Calculated properties

formula  symmetry  system  method  remark  result  measured
orthorhombic CrMoNiRu  Pmmm  -  r2SCAN  -  Neel temperature 443 K; mean field temperature 543 K; magnon bandwidth 383 meV  -
rhombohedral BrH<sub>3</sub>S  R3m  uniaxial [1-100] strain of -3%  BEEF-vdW  doubtful: it relaxed to a cell whose proportions differ from the given one's by over 8%  calculated smallest direct gap 4.541 eV  -
RbLi2(OH)3  P21/m  -  r2SCAN  -  hole mass (at 12° from the normal to the bc plane) 3.8 m_e; hole mass (at 12° from c) 8.1 m_e; hole mass (along b) 9.4 m_e  -
monoclinic yttrium oxide fluoride  P2<sub>1</sub>/c  S<sub>F</sub>  r2SCAN with HSE06 band edges  further charges may be stable  transition level above valence band (+3/+1) 1.57 eV; transition level below conduction band (+3/+1) 5.08 eV; transition level above valence band (+1/0) 1.73 eV; transition level below conduction band (+1/0) 4.93 eV; transition level above valence band (0/-1) 1.86 eV; transition level below conduction band (0/-1) 4.80 eV  -
triclinic C<sub>12</sub>H<sub>14</sub>N<sub>10</sub>O  P-1  -  r2SCAN+rVV10  -  electrons per atom (filled shells, N 2p) 3.9; band centre from the valence band top (filled shells, N 2p) -4.05 eV  -
Hf5FeRu4  P4/mmm  -  r2SCAN with spin–orbit coupling  -  orbital moments (spins along c, Fe) 0.022 μB  -
orthorhombic BFN<sub>2</sub>Sr<sub>2</sub>  Pnma  B<sub>N</sub>, Wyckoff position 4c at (0.32, 0.25, 0.73)  r2SCAN with HSE06 band edges  -  zero phonon line (electron capture at charge +1) 3.10 eV; relaxation energy (electron capture at charge +1) 2.96 eV; mean phonon energy (electron capture at charge +1) 22 meV; lower bound on the Huang Rhys factor (electron capture at charge +1) 133.1; classical barrier to nonradiative capture (electron capture at charge +1) 0.00 eV  -
trigonal Ga<sub>2</sub>Mg<sub>2</sub>S<sub>4</sub>Se  P-3m1  N<sub>S</sub>, 2d position, fractional coordinates 1/3, 2/3, 0.4, growth conditions that best promote this defect  r2SCAN+rVV10 with HSE06 band edges  -  formation energy with Fermi level in mid gap 1.54 eV  -
tetragonal AlMg<sub>4</sub>Pt<sub>5</sub>  P4/mmm  -  PBEsol  -  density of states within about 0.2 eV of the Fermi level 0.268 states/eV per atom; shear modulus (Hill average) 64.68 GPa; Young's modulus (Hill average) 168.9 GPa; elastic constant C11 241.0 GPa; elastic constant C12 78.48 GPa; elastic constant C13 122.1 GPa  -
SrLa2S2F4  I4/mmm  Mg on La's site, in the growth that favours it most  r2SCAN with HSE06 band edges  further charges may be stable  formation energy with Fermi level in mid gap 1.55 eV  -
tetragonal La<sub>2</sub>Mn<sub>2</sub>O<sub>3</sub>Te<sub>2</sub>  I4/mmm  -1.6% (100) biaxial strain  HSE06  -  calculated band gap 2.2 eV  -
hexagonal CuPbPr  P6<sub>3</sub>/mmc  p-type conduction  HSE06  -  Seebeck coefficient at 600 K (doping 1e+18 per cm³) -12 μV/K; Seebeck coefficient at 600 K (doping 1e+19 per cm³) -12 μV/K; Seebeck coefficient at 600 K (doping 1e+20 per cm³) -12 μV/K; Seebeck coefficient at 600 K (doping 1e+21 per cm³) -10 μV/K  -
trigonal PtS<sub>6</sub>SnTi  P3m1  +3.6% [1-100]/[11-20] shear strain  rVV10  doubtful: the cells may differ in a second way, such as a distortion that only some of them made, so their differences needn't come from the stated change  lowest optical phonon at the zone centre (negative if imaginary) 24.02 cm⁻¹  -
a-CoY (atomic ratio Co:Y = 84:16)  -  -  r2SCAN  a learned potential made the glass  density 7.66 g/cm³  -
orthorhombic Sn<sub>2</sub>Zr  Cmcm  -  HSE06  -  density of states within about 0.2 eV of the Fermi level 0.280 states/eV per atom; shear modulus (Hill average) 56.48 GPa; Young's modulus (Hill average) 140.7 GPa; Poisson's ratio (Hill average) 0.246; longitudinal speed of sound in a polycrystal 4.587 km/s; transverse speed of sound in a polycrystal 2.663 km/s  -
Ga7As3O18  P21/c  -  r2SCAN+rVV10  -  calculated band gap 2.6 eV  -
Ge5Si11  P1  (001) surface  r2SCAN  may be polar  surface energy 1.4 J/m2  -
pyrite-type platinum dibismuthide  -  dilute limit of Co doping  r2SCAN+rVV10  it replaces Pt; with a chemical potential of -0.8 eV for the replaced atom  heat of solution from its element 0.85 eV  -
tetragonal Ag<sub>2</sub>BGaO<sub>4</sub>  I-4  V<sub>Ga</sub>  HSE06  -  transition level above valence band (-2/-3) 1.77 eV; transition level below conduction band (-2/-3) 0.30 eV  -
hexagonal CaRh<sub>6</sub>Sb<sub>4</sub>  P-6m2  Mössbauer signal from 121Sb nuclei  r2SCAN  -  mean isomer shift against InSb 2.07 mm/s  -
tetragonal IrO<sub>4</sub>Ru  I4<sub>1</sub>md  V<sub>O</sub><sup>0</sup>, Wyckoff position 8b (0, 0.19, 0.75), in the O-rich limit  r2SCAN  -  unrelaxed formation energy 4.20 eV; change of net moment 0.4 μB  -
interface between TiAl and BAs (110)  -  -  r2SCAN with HSE06 band edges  this method failed a lab check: a barrier's change between two contacts on one III–V crystal; this method failed a lab check: a barrier's change between two nitrides or other such compounds on Si or Ge  electron barrier 0.961 eV; hole barrier 0.800 eV  -
trigonal GeIO<sub>6</sub>Tl  P312  -  r2SCAN  -  energy above hull 55 meV/atom; cohesive energy 3.58 eV/atom; density 5.93 g/cm³; formation energy with spin-orbit coupling -0.855 eV/atom  -
SrAu3  Pmmm  -  r2SCAN  -  electrons per atom (filled shells, Au 5d) 9.8; band centre from the Fermi level (filled shells, Au 5d) -4.27 eV  -
orthorhombic Ge<sub>3</sub>Ir<sub>4</sub>La<sub>2</sub>Rh  C222  Pt<sub>Ir</sub> (site 1 of 3), 1-in-12 replacement  r2SCAN-L  -  density of states within about 0.4 eV of the Fermi level 0.607 states/eV per atom  -
Yb2(CN2)3  R-3c  -  r2SCAN shifted to the HSE06 gap  -  refractive index at 589 nm (across c) 1.83; refractive index at 589 nm (along c) 2.46  -
monoclinic Ba<sub>2</sub>FeO<sub>4</sub>  P2<sub>1</sub>/c  -  r2SCAN+U  without LO-TO splitting  top optical phonon 700 cm-1  -
farringtonite Mg3(PO4)2  P21/c  -  rev-vdW-DF2  -  volume 12 Å³/atom  volume = 12.24 Å³/atom (296 K, diffraction)
orthorhombic NbO<sub>7</sub>Y<sub>3</sub>  C222<sub>1</sub>  -  HSE06  -  calculated least direct gap 4.66 eV  -
hexagonal Al<sub>2</sub>Nb<sub>6</sub>Ni  P-62m  -  r2SCAN  -  field gradient Vzz (Ni) 1.97 ×10²¹ V/m²; field gradient's asymmetry (Ni) 0.00; quadrupole coupling size (Ni) 7.73 MHz; highest NQR line (Ni) 3.86 MHz; field gradient Vzz (Al) 2.09 ×10²¹ V/m²; field gradient's asymmetry (Al) 0.00  -
orthorhombic Mg<sub>3</sub>PdSn  Pmma  -  r2SCAN  -  bulk modulus 58 GPa  -
trigonal Nb<sub>2</sub>S<sub>6</sub>Sr  P-31m  -  BLYP  -  calculated smallest direct gap 1.062 eV  -